| compound | symmetry | system | method | result | experimental value |
|---|---|---|---|---|---|
| orthorhombic Zr4N | Cmce | - | r2SCAN meta-GGA | vibrational entropy (50 K) 10.0 J/(mol K); vibrational entropy (100 K) 42.0 J/(mol K); vibrational entropy (200 K) 100.0 J/(mol K); vibrational entropy (298 K) 142.0 J/(mol K); vibrational entropy (600 K) 223.5 J/(mol K); vibrational entropy (1000 K) 285.5 J/(mol K) | - |
| orthorhombic In6Ba4O13 | Iba2 | - | r2SCAN meta-GGA | vibrational entropy (50 K) 60 J/(mol K); vibrational entropy (100 K) 193 J/(mol K); vibrational entropy (200 K) 435 J/(mol K); vibrational entropy (298 K) 616 J/(mol K); vibrational entropy (600 K) 980 J/(mol K); vibrational entropy (1000 K) 1265 J/(mol K) | - |
| monoclinic RhCuCa2O6 | P2_1/c | - | r2SCAN meta-GGA | energy above hull 65 meV/atom; cohesive energy 4.81 eV/atom; states at Fermi level 0.19 per eV per atom; unenhanced Sommerfeld coefficient 4.4 mJ/(mol K²); density 5.12 g/cm³ | - |
| rhombohedral Be15Ni2Hf2 | R-3m | - | r2SCAN meta-GGA | energy above hull 15 meV/atom; cohesive energy 4.46 eV/atom; states at Fermi level 0.28 per eV per atom; unenhanced Sommerfeld coefficient 12.5 mJ/(mol K²); density 5.61 g/cm³; formation energy with spin-orbit coupling -0.298 eV/atom | - |
| Cr5Ir | P4/mmm | -3% biaxial strain in the (100) plane | PBEsol+DMFT | electronic heat capacity coefficient γ 33.066 mJ/(mol K²) | - |
| monoclinic Ni8Si2B | C2/m | - | r2SCAN meta-GGA | energy above hull 65 meV/atom; cohesive energy 5.13 eV/atom; states at Fermi level 0.59 per eV per atom; unenhanced Sommerfeld coefficient 15.2 mJ/(mol K²); density 7.91 g/cm³ | - |
| rhombohedral Te | R-3 | - | r2SCAN meta-GGA | lowest optical phonon at the zone centre (negative if imaginary) 60.77 cm⁻¹; mean linear thermal expansion coefficient at 300 K 27.03 10⁻⁶/K; mean Grüneisen parameter at 300 K 0.758; heat capacity at constant pressure at 300 K 24.96 J/(mol K); entropy at 298.15 K 50.31 J/(mol K) | Te (P3121): linear thermal expansion coefficient = 16.75 10⁻⁶/K (313 K), Grüneisen parameter = 1.28 (thermodynamic), heat capacity = 25.5 J/(mol K) (293 K), standard entropy = 49.7 J/(mol K) (298.15 K, evaluated compilation) |
| hexagonal AgCaSb | P6_3mc | - | r2SCAN+rVV10 | vibrational entropy (50 K) 19.8 J/(mol K); vibrational entropy (100 K) 51.6 J/(mol K); vibrational entropy (200 K) 96.6 J/(mol K); vibrational entropy (298 K) 124.8 J/(mol K); vibrational entropy (600 K) 176.4 J/(mol K); vibrational entropy (1000 K) 214.5 J/(mol K) | - |